{"formula": "MoO3", "sg": "Pc", "case": "at 300 K", "xc": "DFT-r2SCAN", "lattice thermal conductivity [W/(m K)]": 4.5, "isotopically pure lattice thermal conductivity [W/(m K)]": 4.6, "lattice thermal conductivity in 100 nm grains [W/(m K)]": 3.9, "lattice thermal diffusivity [mm²/s]": 2.1, "isochoric heat capacity [MJ/(m³ K)]": 2.21, "heat capacity weighted anharmonic linewidth percent of frequency": 2.1}
{"formula": "ordered SnTe0.25Se0.75", "sg": "#6", "xc": "r2SCAN+rVV10", "hole density of states mass [m_e]": 1.1, "effective density of valence states at 300 K [per cm³]": 3e+19, "distance to the next valence band [eV]": 0.37}
{"formula": "C22H24N4O10", "sg": "#2", "xc": "DFT-HSE06", "theoretical least direct gap [eV]": 3.16, "theoretical band gap with spin-orbit coupling [eV]": 3.09}
{"formula": "La2CoRu2", "sg": "#71", "xc": "DFT-r2SCAN", "log moment slope with log volume": 1.03, "hydrostatic bulk modulus [GPa]": 94.7}
{"formula": "Hg3S2O7", "sg": "C2", "xc": "DFT-HSE06", "theoretical band gap [eV]": 2.94}
{"formula": "ZnTe", "sg": "F-43m", "case": "vacancy of Zn next to interstitial H", "xc": "DFT-HSE06", "remark": "v_Zn–H_i(-3) is lower with its parts further apart", "net spin moment (charge -3) [μB]": 0}
{"formula": "ordered AlAs0.5Sb0.5", "sg": "#8", "case": "point defect Te_Sb (site 2 of 3), 1 in 8", "xc": "DFT-r2SCAN", "remark": "doubtful", "density of states within about 0.4 eV of the Fermi level [states/eV per atom]": 0.241}
{"formula": "ordered LaSb0.25P0.75", "sg": "#47", "xc": "DFT-HSE06", "theoretical band gap with spin-orbit coupling [eV]": 0.00}
{"formula": "Rb2MgSnTe4", "sg": "#121", "xc": "r2SCAN+rVV10", "shear modulus [GPa]": 13, "Young's modulus [GPa]": 31}
{"formula": "Pd8ZnSb2", "sg": "#12", "xc": "DFT-r2SCAN", "states at Fermi level with spin-orbit coupling [per eV per atom]": 0.42}
{"formula": "CsAc2F7", "sg": "#65", "xc": "DFT-r2SCAN", "electron mass (along c) [m_e]": 0.55, "electron mass (along a) [m_e]": 0.55, "electron mass (along b) [m_e]": 0.61}
{"formula": "C8H16Br2S2Se", "sg": "C2/c", "xc": "r2SCAN+rVV10", "energy above hull [meV/atom]": 35, "cohesive energy [eV/atom]": 3.99, "density [g/cm³]": 2.20}
{"formula": "CoNiAs", "sg": "#38", "xc": "DFT-r2SCAN", "largest atomic moment [μB]": 1.39, "magnetisation [T]": 0.00, "size of the spin polarisation at Fermi level [%]": 0.00, "lead of parallel spins over the best other order [meV per magnetic atom]": -96}
{"formula": "Ni4AuSn5", "sg": "#123", "xc": "PBEsol+DMFT", "largest lasting moment of a d shell in the paramagnet [μB]": 0.043, "largest instantaneous moment of a d shell [μB]": 0.931, "mass enhancement of the quasiparticles": 1.145}
{"formula": "CrZrS2Br2", "sg": "#25", "xc": "DFT-HSE06", "theoretical band gap [eV]": 0.00}
{"formula": "Ba4MnGa2S6F4", "sg": "#64", "xc": "DFT-r2SCAN", "electrons per atom (filled shells, Ga 4p)": 1.3, "band centre from the valence band top (filled shells, Ga 4p) [eV]": -4.31, "electrons per atom (filled shells, S 3p)": 4.9, "band centre from the valence band top (filled shells, S 3p) [eV]": -2.16, "electrons per atom (filled shells, F 2p)": 5.8, "band centre from the valence band top (filled shells, F 2p) [eV]": -4.43}
{"formula": "Er4Ir7Ge6", "sg": "Im-3m", "xc": "DFT-r2SCAN", "remark": "metallic, and in good metals electrons carry most of the heat", "bulk over shear modulus": 1.64, "longitudinal sound speed [km/s]": 4.78, "transverse sound speed [km/s]": 2.77, "mean sound speed [km/s]": 3.07, "Debye temperature [K]": 357, "minimum lattice thermal conductivity [W/(m K)]": 0.87}
{"formula": "Rb2SrCd2S4", "sg": "#12", "case": "+1% biaxial strain in the (001) plane", "xc": "DFT-r2SCAN", "lowest optical phonon at the zone centre (negative if imaginary) [cm⁻¹]": 44.65, "mean electronic relative permittivity": 4.042, "long-wavelength refractive index (mean over directions)": 2.010}
{"formula": "monolayer WSSe (S side down) on Os(10-10)", "xc": "r2SCAN+rVV10", "unrelaxed work of separation [J/m²]": 1.69, "spacing [Å]": 2.28, "work function of the contact [eV]": 5.13, "change of vacuum level on adding the sheet [eV]": -1.11}
{"formula": "Ca2Mg3Au2Ga", "sg": "#8", "xc": "DFT-r2SCAN", "elastic constant (C46) [GPa]": 5.0}
{"formula": "Rb2Cu2MnTe4", "sg": "#12", "xc": "r2SCAN+rVV10", "volume [Å³ per atom]": 29.6}
{"formula": "Cu2P8Se3Br2", "sg": "Pbcm", "xc": "r2SCAN+rVV10", "hole mass (along c) [m_e]": 1.2, "hole mass (along a) [m_e]": 6.5, "hole mass (along b) [m_e]": 7.1}
{"formula": "Y4SeS5", "sg": "Immm", "xc": "r2SCAN+rVV10", "formation energy [eV per atom]": -2.33}
{"formula": "BaGa2Sn", "sg": "Pnma", "xc": "DFT-r2SCAN", "field gradient Vzz (Ba) [×10²¹ V/m²]": -0.62, "field gradient's asymmetry (Ba)": 0.58, "quadrupole coupling size (Ba) [MHz]": 3.55, "highest NQR line (Ba) [MHz]": 1.87, "field gradient Vzz (Sn) [×10²¹ V/m²]": 10.5, "field gradient's asymmetry (Sn)": 0.66}
{"formula": "Al4PAs2Sb", "sg": "#111", "case": "+1.2% uniaxial strain along [110]", "xc": "DFT-r2SCAN", "lowest optical phonon at the zone centre (negative if imaginary) [cm⁻¹]": 93.64, "mean lattice thermal conductivity at 300 K [W/(m K)]": 44.20, "lattice thermal conductivity across the c axis at 300 K [W/(m K)]": 43.51, "lattice thermal conductivity along the c axis at 300 K [W/(m K)]": 45.58, "mean lattice thermal conductivity at 300 K with a single isotope of each element [W/(m K)]": 45.28}
{"formula": "AlF3", "sg": "#2", "expt.": "AlF3 (R-3c): bulk modulus 53.06 GPa (powder, 295 K, diamond-anvil X-ray diffraction)", "xc": "DFT-r2SCAN", "bulk modulus [GPa]": 49}
{"formula": "LaAg2InO4", "sg": "#164", "xc": "DFT-HSE06", "theoretical band gap [eV]": 1.78}
{"formula": "KCeVWO6", "sg": "Cm", "xc": "r2SCAN+U shifted to the HSE06 gap", "theoretical onset above band gap [eV]": 0.36, "onset of direct absorption at 10 per μm [eV]": 1.64, "direct absorption at 589 nm [per μm]": 61, "efficiency of an ideal solar cell 0.5 μm thick by direct absorption [%]": 22.6}
{"formula": "diamond cubic Si", "case": "(Cr_i–Zn_Si) defect complex", "xc": "DFT-HSE06", "remark": "shallow levels aren't counted", "highest stable charge [e]": 1, "lowest stable charge [e]": -1}
{"formula": "karelianite (V2O3)", "expt.": "shear modulus 81.2 GPa (α-Al2O3 type (trigonal), single crystal, 298 K, Hill average, ultrasonic pulse), Poisson's ratio 0.294 (α-Al2O3 type (trigonal), single crystal, 298 K, Hill average, ultrasonic pulse), C11 216 GPa (trigonal, single crystal, 293 K, ultrasonic), C12 71.5 GPa (high-temperature metallic phase, 298 K), C13 148 GPa (trigonal, single crystal, 293 K, ultrasonic)", "xc": "vdW-DF-cx", "isotropic shear modulus [GPa]": 119, "isotropic Young's modulus [GPa]": 307, "isotropic Poisson's ratio": 0.294, "elastic constant C11 [GPa]": 359, "elastic constant C12 [GPa]": 158, "elastic constant C13 [GPa]": 201}
{"formula": "Ru4AuGa5", "sg": "P4/mmm", "xc": "DFT-r2SCAN", "volume [Å³ per atom]": 14.1}
{"formula": "M-YTaO4", "sg": "C2/c", "case": "holes", "xc": "HSE06 + SOC", "Seebeck coefficient at 900 K (doping 1e+18 per cm³) [μV/K]": 790, "Seebeck coefficient at 900 K (doping 1e+19 per cm³) [μV/K]": 592, "Seebeck coefficient at 900 K (doping 1e+20 per cm³) [μV/K]": 395, "Seebeck coefficient at 900 K (doping 1e+21 per cm³) [μV/K]": 209}